First-principles data

* NbPS [No. 71]: LDA DOS within ~0.2 eV of E_F 0.589 states/eV per atom
* Zr2V2B3 [No. 12], constrained to the Zr2V2C3 lattice: LDA DOS within ~0.2 eV of E_F 0.820 states/eV per atom
* Ag8Al [No. 139]: vdW-DF2 (remark: doubtful) DOS within ~0.2 eV of E_F 0.334 states/eV per atom
* Sc4PtCu2Ga [No. 166]: TM DOS within ~0.2 eV of E_F 0.714 states/eV per atom
* Y2AuSi2 (1 0 0) [No. 127], 6.8 Å thick film: LDA (remark: doubtful) DOS within ~0.2 eV of E_F 0.563 states/eV per atom
* Y2TiIn2 [No. 71], constrained to the Y2ScIn2 lattice: HSE06 DOS within ~0.2 eV of E_F 0.400 states/eV per atom, spin polarisation near the Fermi level 26.24 %, largest local spin magnetic moment μ_spin 1.564 μB
* Y2Pt2Sn (1 0 0) [No. 127], 7.6 Å thick film: HSE06 DOS within ~0.2 eV of E_F 0.468 states/eV per atom
* SnTe2 (tin ditelluride) [No. 58]: v2-sregTM DOS within ~0.2 eV of E_F 0.331 states/eV per atom
* MoRhNi [No. 194], constrained to the TaRhNi lattice: HSE06 DOS within ~0.2 eV of E_F 0.539 states/eV per atom, spin polarisation near the Fermi level 19.35 %, largest local spin magnetic moment μ_spin 0.703 μB
* Pd3In (3 1 1) [No. 221], 6.0 Å thick film: HSE06 DOS within ~0.2 eV of E_F 0.297 states/eV per atom
* ScGeSb [P4/nmm]: HSE06 DOS within ~0.2 eV of E_F 0.492 states/eV per atom, shear modulus (VRH average) 58.95 GPa, Hill Young's modulus E_H 143.1 GPa, elastic stiffness coefficient c11 157.9 GPa, elastic stiffness coefficient c12 48.20 GPa, elastic stiffness coefficient c13 45.89 GPa
* Ti3AgTe6 (11-20) [No. 148], 13.1 Å thick film: HSEsol DOS within ~0.2 eV of E_F 0.328 states/eV per atom
* FeB-type zirconium monogermanide, (001) biaxial strain, ε = -2.25%: WC DOS within ~0.2 eV of E_F 0.230 states/eV per atom
* Co2Ni3Ag [P4/mmm], +1.5% biaxial strain in the (001) plane, other dimensions held: r2SCAN DOS within ~0.2 eV of E_F 0.823 states/eV per atom, spin polarisation near the Fermi level -67.49 %, largest local spin magnetic moment μ_spin 2.076 μB, strain energy 6.555 meV per atom, mean biaxial stress (tension positive) 5.631 GPa
* Fe3Ga2, (10-11) film, ≈8 Å thick, Fe → Ru substitution at the outermost Fe sites: PBEsol DOS within ~0.2 eV of E_F 0.915 states/eV per atom, spin polarisation near the Fermi level -26.33 %, largest local spin magnetic moment μ_spin 1.966 μB
* beta-tungsten, under uniaxial strain of -0.5% in the [110] direction: HSE06 DOS within ~0.2 eV of E_F 0.262 states/eV per atom, strain energy 0.414 meV per atom, uniaxial stress σ (positive in tension) -1.669 GPa
* Ca2Co3Au [No. 166]: HSE06 DOS within ~0.2 eV of E_F 0.222 states/eV per atom, spin polarisation near the Fermi level 13.08 %, largest local spin magnetic moment μ_spin 1.909 μB
* SrRuP [No. 129], (001) biaxial strain, ε = -2.4%: HSE06 DOS within ~0.2 eV of E_F 0.425 states/eV per atom, strain energy 17.35 meV per atom, mean biaxial stress (tension positive) -4.692 GPa
* Nb6Cr [C2/m], +0.5% uniaxial strain along [100]: r2SCAN DOS within ~0.2 eV of E_F 1.223 states/eV per atom, strain energy 0.151 meV per atom, uniaxial stress σ (positive in tension) 0.178 GPa
* Ta2Cr3C2N3 [No. 156], (0001) biaxial strain, ε = -2.25%: r2SCAN DOS within ~0.2 eV of E_F 0.226 states/eV per atom, strain energy 23.30 meV per atom, mean biaxial stress (tension positive) -18.11 GPa
* SrAg2Pt [No. 63], constrained to the SrMg2Pt lattice: r²SCAN+SOC DOS within ~0.2 eV of E_F 0.332 states/eV per atom
* Nb5W [No. 123]: SCAN+rVV10 DOS within ~0.2 eV of E_F 1.144 states/eV per atom
* Ni7Al [Fm-3m]: OFR2 DOS within ~0.2 eV of E_F 1.192 states/eV per atom, spin polarisation near the Fermi level -61.03 %, largest local spin magnetic moment μ_spin 0.567 μB
* L12 Fe3Ga: PBEsol DOS within ~0.2 eV of E_F 0.493 states/eV per atom, average band velocity magnitude at E_F 2.787 10⁵ m/s, spin polarisation near the Fermi level -22.66 %, largest local spin magnetic moment μ_spin 2.370 μB; vs measured: Fe3Ga (Fm-3m): ordered moment = 1.5 μB (for Fe, 298 K, site A)
* Ti4CdC2P [P-6m2]: HISS DOS within ~0.2 eV of E_F 0.400 states/eV per atom
* Hf2ZrS4Te2 [No. 156]: LDA DOS within ~0.2 eV of E_F 0.269 states/eV per atom
* SrCu3O4 [No. 65], under uniaxial strain of -1% in the [010] direction: TM DOS within ~0.2 eV of E_F 0.391 states/eV per atom, largest local spin magnetic moment μ_spin 0.000 μB
* CaScCo2Pb2 [No. 164]: r²SCAN+rVV10 DOS within ~0.2 eV of E_F 0.672 states/eV per atom
* Li2Al [No. 63]: r2SCAN DOS within ~0.2 eV of E_F 0.327 states/eV per atom
* Co2TiSi2 [I4/mmm]: HSE06 DOS within ~0.2 eV of E_F 0.347 states/eV per atom, shear modulus (VRH average) 109.4 GPa, Hill Young's modulus E_H 278.6 GPa, elastic stiffness coefficient c11 330.2 GPa, elastic stiffness coefficient c12 142.2 GPa, elastic stiffness coefficient c13 131.2 GPa
* VZn3 [No. 194], constrained to the VAu3 lattice: PBEsol DOS within ~0.2 eV of E_F 1.000 states/eV per atom, largest local spin magnetic moment μ_spin 1.924 μB
* rock-salt ZrN [Fm-3m], +0.8% biaxial strain in the (110) plane: r2SCAN DOS within ~0.2 eV of E_F 0.326 states/eV per atom, average band velocity magnitude at E_F 10.31 10⁵ m/s, direction-averaged ω_p 8.793 eV, product of resistivity and electron mean free path, averaged over directions 6.804 10⁻¹⁶ Ω m², strain energy 2.309 meV per atom, mean biaxial stress (tension positive) 3.850 GPa; vs measured: ZrN (Fm-3m): plasma energy = 7.35 eV (film, 295 K, Drude-Lorentz fit to published optical spectra)